First-principles data

1. wurtzite GaN [P63mc], holes: r²SCAN + spin-orbit coupling S (300 K, doping 1e+18 cm⁻³) 620 μV/K, S (300 K, doping 1e+19 cm⁻³) 422 μV/K, S (300 K, doping 1e+20 cm⁻³) 232 μV/K, S (300 K, doping 1e+21 cm⁻³) 81 μV/K
2. tetragonal Na4S5U [I4/m, no. 87]: HSE06 calculated lowest direct bandgap 2.13 eV, calculated SOC-corrected band gap 1.70 eV, calculated lowest direct energy gap with spin–orbit effects 1.77 eV
3. double perovskite Ba2NbO6Sc, P = 8 GPa: HSE06 calculated minimum vertical band gap 4.300 eV
4. monoclinic I4InOTa [C2, no. 5]: r²SCAN+rVV10 energy above hull (E_hull) 44 meV/atom, cohesive energy Ec 3.86 eV per atom, theoretical density 6.18 g/cm³, formation energy per atom including spin-orbit coupling -1.039 eV per atom
5. hexagonal Al4PdPt6Y [P-6m2, no. 187]: r²SCAN net magnetization 0.00 Bohr magnetons per atom
6. As2Te5 [C2/m]: r²SCAN+D3(BJ) minimum first-shell coordination distance d_min of Te 2.671 Å, longest Te bond length in the first coordination shell 2.991 Å
7. K4Sn4As2BiSb [I4mm]: r²SCAN theoretical density 4.289 g/cm³, average nearest-neighbor distance 3.161 Å, length of lattice vector a 7.664 Å, lattice constant c 14.66 Å, average distance from the Sn site to its 4 nearest neighbors 3.006 Å
8. orthorhombic GeRh5Zr2 [Pbam, no. 55]: r²SCAN plasma frequency ωp 2.66 eV, vF,rms 2.98 ×10⁵ m/s, ρ0λ product 22.0 ×10⁻¹⁶ Ω m², minimum unscreened plasma frequency 2.07 eV, plasma frequency along the direction where it is highest 3.15 eV, resistivity × MFP along the best axis 15.3 ×10⁻¹⁶ Ω m²
9. orthorhombic Fe5Ir [Cmmm, no. 65]: r²SCAN calculated energy gap 0.00 eV
10. Pt7Ag [Fm-3m]: r²SCAN plasma frequency ωp 6.97 eV, vF,rms 4.70 ×10⁵ m/s, ρ0λ product 5.32 ×10⁻¹⁶ Ω m²
11. monoclinic AgAs3K2Se6 [P21/c, no. 14], missing Se atom, crystallographic site 4e at (0.09, 0.22, 0.06), synthesis conditions most favoring the defect: r²SCAN+rVV10 with HSE06 band edges (remark: further charges may be stable) formation energy in the +1 charge state with the Fermi level at the valence band maximum 0.67 eV, formation energy in the 0 charge state with the Fermi level at the valence band maximum 1.36 eV
12. triclinic Ag2BaSeSiTe3 [P1, no. 1], CB electrons: r²SCAN + spin-orbit coupling (remark: The undoped crystal's own electrons and holes change the coefficient by 10 μV/K or more up to 10¹⁸ per cm³ at 300 K, up to 10¹⁹ at 600 K and up to 10¹⁹ at 900 K, and the second set's often at heavier doping and lower temperature too. Those values, of which some even have their sign reversed, hang on the gap, and on giving electrons and holes the same relaxation time. r2SCAN usually makes a gap too narrow. HSE06 gives these bands a gap of 0.55 eV) S (300 K, doping 1e+18 cm⁻³) -379 μV/K, S (300 K, doping 1e+19 cm⁻³) -200 μV/K, S (300 K, doping 1e+20 cm⁻³) -59 μV/K
13. monoclinic Al2CaO6Si [Cc, no. 9], holes: HSE06 + spin-orbit coupling (remark: The holes are so heavy that they may hop rather than move in bands, which the calculation assumes) max. power factor/τ (T = 300 K) 9.3 ×10¹⁰ W/(m K² s), max. power factor/τ (T = 600 K) 11 ×10¹⁰ W/(m K² s), max. power factor/τ (T = 900 K) 11 ×10¹⁰ W/(m K² s)
14. orthorhombic MoSi6Ti2 [C222, no. 21]: r²SCAN real dielectric function ε1(633 nm) 15, dielectric loss factor ε″ at 633 nm wavelength 14
15. monoclinic Br6CsTl5 [C2/m, no. 12]: HSE06 calculated energy gap 3.31 eV
16. tetragonal YNbO4 [I41/a], interstitial H: r²SCAN with HSE06 band edges transition level ε(-1/+1) measured from the VBM 4.04 eV, transition level ε(-1/+1) measured down from the CBM 1.41 eV
17. orthorhombic Ge8RhSc4 [Pmm2, no. 25]: r²SCAN plasma frequency ωp 3.78 eV, vF,rms 5.17 ×10⁵ m/s, ρ0λ product 19.2 ×10⁻¹⁶ Ω m², minimum unscreened plasma frequency 2.09 eV, plasma frequency along the direction where it is highest 4.74 eV, resistivity × MFP along the best axis 12.4 ×10⁻¹⁶ Ω m²
18. non-crystalline Sr0.36Hf0.35Al0.29O1.5: r²SCAN+rVV10 (remark: a learned potential made the glass) density (d) 5.815 g/cm³, elastic modulus 94.389 GPa, average number of nearest neighbors per cation 5.664, average bond length d_avg 2.229 Å, formation energy -3.444 eV per atom
19. Na3WN3 [Cc]: HSE06+D3 volume 14.4 A^3/atom [observed: volume = 15.37 Å³/atom (293 K, diffraction)]
20. Ba2LaSbO6 [R-3], electrons: HSE06 + spin-orbit coupling S (900 K, doping 1e+18 cm⁻³) -666 μV/K, S (900 K, doping 1e+19 cm⁻³) -469 μV/K, S (900 K, doping 1e+20 cm⁻³) -278 μV/K, S (900 K, doping 1e+21 cm⁻³) -117 μV/K
21. rock-salt BrLi: vdW-DF-cx elastic tensor component C33 53.8 GPa, elastic tensor component C44 19.9 GPa, elastic tensor component C66 19.9 GPa [observed: C44 = 19.1 GPa (single crystal, 298 K)]
22. hexagonal Fe3In [P63/mmc, no. 194]: r²SCAN mean density of states in a window of roughly ±0.4 eV centred on EF 0.586 states/eV per atom, DOS spin polarization near EF -43.84 %, maximum spin magnetic moment on a single atom 2.725 Bohr magnetons
23. orthorhombic LuNi [Pnma, no. 62]: r²SCAN+D4 E_form -0.44 eV per atom [observed: formation enthalpy = -95 kJ/mol (by high-temperature direct synthesis calorimetry)]
24. triclinic Ag3CdIn4 [P1, no. 1]: r²SCAN+rVV10 volume 21.8 A^3/atom